{"formula": "sphalerite-type CdTe", "case": "+1.5% isotropic strain within the (001) plane", "xc": "PET-OMat-S+D3(BJ) (machine-learned potential)", "volume per atom [Å3/atom]": 35, "experiment": "unstrained CdTe (F-43m): volume 34.01 Å³/atom (diffraction)"}
{"formula": "ZrInN2", "sg": "P4/mmm", "xc": "PBE", "volume per atom [Å3/atom]": 13}